crystal; space group; system; functional; remark; result; expt.
RhTiAs; F-43m, no. 216; conduction electrons; r²SCAN + spin-orbit coupling; The undoped crystal's own electrons and holes change the coefficient by 10 μV/K or more up to 10¹⁸ per cm³ at 900 K, and the second set's often at heavier doping and lower temperature too. Those values hang on the gap, and on giving electrons and holes the same relaxation time. r2SCAN usually makes a gap too narrow. HSE06 gives these bands a gap of 1.59 eV; "maximum S²σ/τ at room temperature 13 ×10¹⁰ W/(m K² s); maximum S²σ/τ at 600 K 46 ×10¹⁰ W/(m K² s); maximum S²σ/τ at 900 K 78 ×10¹⁰ W/(m K² s)"; -
LiI; -; neutral I vacancy, rock-salt, charge 0, unpaired electrons: 1; CCSD(T) embedded in RPA+; this method missed its lab check; formation energy relative to ½ I2(g) 4.27 eV; -
AgLuOTe; P4/nmm, no. 129; -; r2SCAN; -; electron band mass 0.22 m₀; -
amorphous HfAl2O5; -; Mo on Al's site; HSE06; "this method failed its lab check; a learned potential made the glass"; "std. dev. of the +3/+2 charge transition level (above VBM, over sites) 0.38 eV; std. dev. of the +2/+1 charge transition level (above VBM, over sites) 0.30 eV; std. dev. of the +1/0 charge transition level (above VBM, over sites) 0.55 eV; std. dev. of the 0/-1 charge transition level (above VBM, over sites) 0.29 eV"; -
Mn3NiRh2As3; Amm2; -; r2SCAN; -; "V_zz at the Ni nucleus -0.98 ×10²¹ V/m²; EFG asymmetry (Ni) 0.65; absolute value of eQV_zz/h at the nickel nucleus 3.85 MHz; highest ν_NQR(Ni) 2.06 MHz; V_zz at the Rh nucleus -1.75 ×10²¹ V/m²; EFG asymmetry (Rh) 0.10"; -
β-Ga2O3; C2/m; Li on Ga's site next to N on O's site; HSE06; -; "(3+/2+) defect level above the top of the valence band 1.85 eV; (3+/2+) defect level below the bottom of the conduction band 2.33 eV; (2+/+) defect level above the top of the valence band 2.02 eV; (2+/+) defect level below the bottom of the conduction band 2.16 eV; (+/0) defect level above the top of the valence band 2.28 eV; (+/0) defect level below the bottom of the conduction band 1.91 eV"; -
Pb0.889Mg0.111Se; Fm-3m, no. 225; randomly mixed alloy; HSE06; -; calculated bowing parameter b of the energy gap 1.55 eV; -
chalcopyrite copper aluminium ditelluride; -; -; r2SCAN; doubtful: the result may have an error that comes from the set-up or the analysis; average linear thermal expansion coefficient at room temperature 6.327 10⁻⁶/K; linear thermal expansion coefficient = 9.13 10⁻⁶/K (chalcopyrite, powder, 298 K, average over directions, (2a+c)/3, X-ray diffraction)
Ir2GdSi2; I4/mmm, no. 139; -2% biaxial strain in the (001) plane; PBEsol; -; strain along the (001) plane normal 1.408 %; -
Ni4CuCo3; Cm, no. 8; -3% biaxial strain in the (001) plane; r2SCAN; -; "maximum first-shell bond length around cobalt 2.523 Å; strain along the (001) plane normal 2.231 %"; -
Tl3Fr2F5; C2/m, no. 12; -; r2SCAN; -; "mean Bader effective charge Q_B of Fr 0.91 e; mean Bader effective charge Q_B of Tl 0.81 e; mean Bader effective charge Q_B of F -0.85 e"; -
Pt3PdNi4; I4/mmm, no. 139; -; LDA; -; net spin moment 0.43 μB per atom; -
Al8Sc3La; P3m1, no. 156; -; r2SCAN; -; K_0 84 GPa; -
titanium monosilicide/silicon(100) interface, with segregated Er; -; -; r²SCAN with HSE06 band edges; "this method failed its lab check; 4f levels left out"; "electron barrier height 0.35 eV; hole barrier height 0.77 eV"; -
Zr3Ta2Ga3C; P4/mmm; (103) surface; r2SCAN; -; E_surf 1.66 J/m²; -
NaNiO2 (sodium nickel dioxide); Pmmn, no. 59; (0 1 0)-oriented surface, 9.0 Å film; optB88-vdW; -; conduction band minimum below the vacuum level 3.86 eV; -
Al3O3N; Pnma, no. 62; -; r2SCAN; -; "shear modulus G 149 GPa; tensile modulus 369 GPa; Poisson's ratio σ 0.24; D_calc 3.74 g/cm^3; inverse volume compressibility 235 GPa; universal elastic anisotropy index 0.74"; "Al3O3N (cubic, Fd-3m): density = 3.78 g/cm³ (calculated from lattice parameter); Al3O3N (spinel, Fd-3m): Young's modulus = 330 GPa (298 K)"
ordered InSb0.5As0.5; P3m1, no. 156; -; GAM; -; calculated electronic band gap 0.00 eV; InSb0.5As0.5 (alloy, zinc blende, F-43m): band gap = 0.11 eV (film, 5 K, magneto-infrared transmission)
Cs2S4O13; P-1, no. 2; -; HSE06; -; calculated minimum vertical gap between the valence and conduction bands 6.99 eV; -
Ti4CaO9; P4/n, no. 85; at 300 K; r2SCAN; -; "phonon frequency below which 50% of the heat is carried for a grain size of 100 nm 92 1/cm; phonon frequency below which 90% of the heat is carried for a grain size of 100 nm 408 1/cm"; -
PbZr3; I4/mmm; -; MS1; doubtful: it includes the strain energy of another functional's geometry; formation energy per atom -0.25 eV/atom; -
CdAt2; P-3m1, no. 164; nanosheet, 3 layers; HSE06+D3; -; cleavage energy 0.16 J/m²; -
Y2Pt3AlGe4; P-4m2; In substituting for Ge (site 3 of 3), 1 in 16; r2SCAN; -; "a 4.096 Å; c-axis lattice parameter 11.07 Å; mean dopant-site bond length (CN = 5) 2.709 Å; relative change in volume per atom 1.554 %"; -
RaB2SnO6; R-3, no. 148; P incorporated on the O sublattice, 1 in 18; rMS-RPBEl; -; "total magnetic moment per cell 1 μ_B; largest on-site spin moment 0.373 μ_B"; -
Ag2Mg2Ca; I4/mmm, no. 139; +2% biaxial strain in the (100) plane; HSE06; "doubtful: the k-mesh, or the interpolation on it, may be too coarse; without LO-TO splitting"; highest-frequency Γ mode without LO–TO splitting 278 1/cm; -
CdHF3; P21/c, no. 14; -; r2SCAN; -; formation energy per atom -2.15 eV/atom; -
ZnCd2PbSe4; Pm, no. 6; -2.4% biaxial strain in the (001) plane; HSE06; -; "a 7.262 Å; lattice parameter b 4.161 Å; c-axis lattice parameter 7.495 Å; D_calc 6.016 g/cm^3; ⟨d_NN⟩ 2.582 Å; shortest Zn nearest-neighbour distance 2.458 Å"; -
Ga4Zn3NiCa2; P-4m2, no. 115; -; r2SCAN; -; "bandwidth of hyperbolic dispersion 0.00 eV; average imaginary part of the interband relative permittivity (800–2500 nm) 31"; -
Pt3Se4Te2; P3m1, no. 156; at 1 GPa; r²SCAN+D3(BJ); -; volume per atom 21.4 Å³ per atom; -
In4MnCaS8; R3m, no. 160; -; r2SCAN; -; "Ca 3d PDOS at E_F (states/eV/Ca atom) 0.002; Mn 3d PDOS at E_F (states/eV/Mn atom) 0.032; In 5s PDOS at E_F (states/eV/In atom) 0.00; In 5p PDOS at E_F (states/eV/In atom) 0.00; S 3p PDOS at E_F (states/eV/S atom) 0.008"; -
CuNiIr; I4mm, no. 107; on the lattice of CoNiCu; HSE06; without LO-TO splitting; highest-frequency Γ mode without LO–TO splitting 287 1/cm; -
massicot (plumbous oxide); -; Tl incorporated on the Pb sublattice; HSE06; -; "(+/−) defect level above the top of the valence band 0.98 eV; (+/−) defect level below the bottom of the conduction band 1.97 eV"; -